Calculated properties

With HISS, we obtain for TlPbI3 [Cmcm] (on the r2SCAN+rVV10 structure) a calculated band gap of 2.95 eV. When it is measured, the band gap is 2.25 eV (single crystal).
Calculations on Eu2GeB2O8 [Pbcn, no. 60] with DFT-r2SCAN yield an electron mass (along b) of 12 m_e, an electron mass (along c) of 16 m_e and an electron mass (along a) of 26 m_e.
Calculations on CaLiYIn [F-43m] with BEEF-vdW yield a lowest optical phonon at the zone centre (negative if imaginary) of 114.2 cm⁻¹.
Calculations on Rb2MnU3O11 [R-3c, no. 167] with r2SCAN+U yield an electron density of states mass of 34 m_e, an effective density of conduction states at 300 K of 5e+21 per cm³, a distance to the next conduction band of its spin of 0.00 eV, a distance to the conduction bottom of the other spin of 0.04 eV, a hole mass of 4.0 m_e and a hole density of states mass of 3.5 m_e.